Compound, Symmetry, Case, Functional, Remark, Result, experiment
rhombohedral yttrium oxyfluoride, -, -, DFT (r2SCAN), -, volumetric mass density 5.23 g/cm³; energy relative to competing phases -28 meV/atom; cohesive energy (E_coh) 6.82 eV atom⁻¹, "density 5.23 g/cm³ (rhombohedral, powder, X-ray density, X-ray diffraction)"
cubic ordered Cs0.5Li0.5Sn, Fd-3m, -, DFT (r2SCAN), -, formation enthalpy -0.37 eV atom⁻¹, -
hexagonal ordered BaAuGe0.5Si0.5, P-6m2, -, DFT (r2SCAN), -, min ω_opt(Γ) 48 cm-1; highest Γ-point phonon frequency without LO–TO splitting 239 cm-1, -
HfNI, R-3m, -, r²SCAN+D4, -, mean atomic volume 20.9 A^3/atom, -
rhombohedral In2(BH4)Br, R3m, -, DFT (r2SCAN), -, volumetric mass density 3.61 g/cm³; energy relative to competing phases 80 meV/atom; cohesive energy (E_coh) 2.87 eV atom⁻¹, -
Th2Ge, I4/mcm, -, anisotropic Eliashberg theory in r²SCAN, -, "Tc (anisotropic Eliashberg, r2SCAN) 0.0 K", -
macedonite (lead titanate), -, -, DFT (PBEsol), -, volumetric mass density 7.92 g/cm³, density 7.9 g/cm³ (single crystal)
monoclinic NaLu2NF4, C2/c, -, hybrid DFT (HSE06), -, calculated minimum direct band gap 3.05 eV, -
CaC2, I4/mmm, +0.8% biaxial strain in the (100) plane, optB88-vdW, -, calculated band gap 1.37 eV, -
L12 La3In, Pm-3m, no spin, DFT (r2SCAN), -, elastic shear modulus 17 GPa; elastic modulus (E) 45 GPa, -
Nb7MoN8, Pmm2, -, rev-vdW-DF2, doubtful: it includes the strain energy of another functional's geometry, formation enthalpy -1.23 eV atom⁻¹, -
cubic perovskite potassium magnesium fluoride, Pm-3m, -, hybrid DFT (HSE06), -, calculated band gap 9.18 eV, -
Cu (copper), -, +2.25% biaxial strain in the (001) plane, DFT (r2SCAN), -, mean atomic volume 11.5 A^3/atom, unstrained Cu (Fm-3m): volume 11.58 Å³/atom (diffraction)
Sr2NiCu3Ga2, R3m, -, r²SCAN+rVV10, -, "plasma frequency maximized over polarization directions 6.57 eV; plasma frequency anisotropy (ωp,max − ωp,min) 4.51 eV", -
TiAgPt2, P-6m2, on the lattice of TiAgAl2, DFT (PBEsol), -, electronic DOS in a window of about ±0.2 eV centered on the Fermi energy 0.792 states/eV per atom; Fermi velocity averaged over the Fermi surface 4.431 10⁵ m/s; electron spin polarization in an energy window around EF -5.32 %; highest spin moment of any atom 0.347 Bohr magnetons; Drude plasma energy ħω_p averaged over directions 5.760 eV; intraband plasma frequency ωp (E ∥ ab) 6.701 eV, -
tetragonal KNa2CuO2, I4mm, at 12 GPa, DFT (r2SCAN), doubtful, hole effective mass (harmonic mean over directions) 2.278 m₀, -
tetragonal LiMg6CrO8, P4/mmm, -, PBEsol+U, -, calculated band gap 0.29 eV, -
orthorhombic Lu3B2N3, Cmmm, -, DFT (r2SCAN), -, mean atomic volume 11.5 A^3/atom, -
Ta3AlC, Pm-3m, -, DFT (PBEsol), -, Hill-averaged Poisson ratio 0.465; polycrystalline longitudinal elastic wave velocity vl 4.394 km/s; polycrystalline transverse sound velocity 1.130 km/s; θD from elastic constants 154.4 K, -
rhombohedral Ti3B2C2, R-3m, -, DFT (r2SCAN), -, total magnetic moment per atom 0.00 μB/atom, -
TiP-type zirconium monoarsenide, P6_3/mmc, -, DFT (r2SCAN), -, "minimum plasma energy ħω_p over all directions 2.33 eV; plasma frequency maximized over polarization directions 3.22 eV; RMS Fermi velocity vF,rms 4.43 10⁵ m/s; ρλ product 27.2 10⁻¹⁶ Ω m²; ρλ along the best axis 23.7 10⁻¹⁶ Ω m²; ρλ figure of merit along the least favorable axis 38.5 10⁻¹⁶ Ω m²", -
triclinic Li2Si6O13, P-1, -, DD-RSH-CAM, -, calculated band gap 10.40 eV, -
zinc-blende aluminum phosphide, F-43m, start: r²SCAN, GW (G₀W₀@r²SCAN), -, calculated band gap 2.73 eV, band gap 2.45 eV (300 K)
rhombohedral Na2Ag2Sn, R-3m, -, DFT (r2SCAN), -, energy width of the hyperbolic regime 0.00 eV; chroma in the L*a*b* color space 14; color coordinate L* 77; redness (a*) 8; color coordinate b* 12; lowest plasma energy ħω_p over all polarisations 3.86 eV, -